Computed values

Within DFT-PBEsol, scheelite-type NaO4I is found to have an a of 5.340 Å, a length of lattice vector c of 11.72 Å, a crystal density of 4.249 g/cm^3, a mean nearest-neighbour (NN) spacing of 1.914 Å, a min. Na–1NN distance of 2.518 Å and a maximum distance from Na to its first-shell neighbors of 2.551 Å. Experimentally, it has a = 5.32, c = 11.93 Å (scheelite type) and a density of 4.174 g/cm³ (scheelite type, single crystal, X-ray density, X-ray diffraction).

the Mn-Fe-In compound MnFeIn2 (space group P4/mmm) was studied in DFT-PBEsol, where its a equals 4.073 Å, its length of lattice vector c equals 3.907 Å, its crystal density equals 8.723 g/cm^3, its mean nearest-neighbour (NN) spacing equals 2.822 Å and its mean bond length at the In site for 12-fold coordination equals 2.841 Å.

Within DFT-r2SCAN, Cs2NaTiCl6 (space group Fm-3m) (at 3 GPa) is found to have an a of 10.07 Å, a crystal density of 3.568 g/cm^3, a mean nearest-neighbour (NN) spacing of 2.656 Å, a min. Ti–1NN distance of 2.399 Å, a maximum distance from Ti to its first-shell neighbors of 2.399 Å and a volumetric strain of -9.176 %. In the lab, Cs2NaTiCl6 (Fm-3m) at ambient pressure shows a = 10.394 Å (X-ray powder diffraction).

Within r2SCAN+rVV10, Ge3Bi11SeTe21 (space group P31m) is found to have an a of 7.548 Å and a length of lattice vector c of 24.11 Å.

Within DFT-r2SCAN, an atomically thin sheet of niobium selenide Nb2Se3 is found to have an a of 3.453 Å and a height difference Δz between the highest and lowest atoms of 6.805 Å.

Mg2ZnO3 (space group P3m1) (at 6 GPa) was studied in DFT-r2SCAN, where its a equals 3.235 Å, its length of lattice vector c equals 14.98 Å, its crystal density equals 3.962 g/cm^3, its mean nearest-neighbour (NN) spacing equals 1.943 Å, its min. Mg–1NN distance equals 1.933 Å and its maximum distance from Mg to its first-shell neighbors equals 1.962 Å.

Within vdW-DF2, the lithium zinc tin selenide Li2ZnSnSe4 (space group Pc) is found to have an a of 6.955 Å, a lattice parameter b of 7.291 Å, a length of lattice vector c of 11.004 Å and a unit-cell angle β of 129.11 degrees. In the lab, it shows a = 6.685, b = 7.03 Å (single crystal, 296 K, single-crystal X-ray diffraction, on the paper's own axes).

The point defect Te_Hf in hafnium trisulfide (HfS3) (space group P2_1/m) (1 in 8) was studied in HSE06+D3, where its a equals 5.103 Å, its lattice parameter b equals 3.630 Å, its length of lattice vector c equals 9.168 Å, its average distance from the impurity site to the 8 nearest atoms equals 2.757 Å and its ΔV/V (per-atom volumes) equals 2.509 %.

Within DFT-PBEsol, the Fe-Ir-Pd compound FeIr2Pd (space group R3m) is found to have an a of 2.682 Å, a length of lattice vector c of 25.79 Å, a crystal density of 16.96 g/cm^3, a mean nearest-neighbour (NN) spacing of 2.564 Å and a shortest interatomic contact of 2.525 Å.

the Y-Ru-Cu compound Y2Ru3Cu (space group R-3m) was studied in DFT-PBEsol, where its a equals 5.212 Å, its length of lattice vector c equals 12.91 Å, its crystal density equals 8.934 g/cm^3 and its mean nearest-neighbour (NN) spacing equals 2.757 Å.

The point defect Hf_Ti (next to 4 Ga and 8 Ti) in Ti-Ga compound Ti2Ga (space group Cmcm) (1 in 24) was studied in DFT-r2SCAN, where its a equals 3.044 Å, its lattice parameter b equals 14.00 Å, its length of lattice vector c equals 4.576 Å, its average distance from the impurity site to the 12 nearest atoms equals 2.880 Å and its ΔV/V (per-atom volumes) equals 0.993 %.

the mercury indium telluride HgIn2Te4 (space group I-42m) was studied in AM05, where its a equals 6.225 Å and its length of lattice vector c equals 12.720 Å. Measurements on it find a = 6.186, c = 12.37 Å (defect stannite).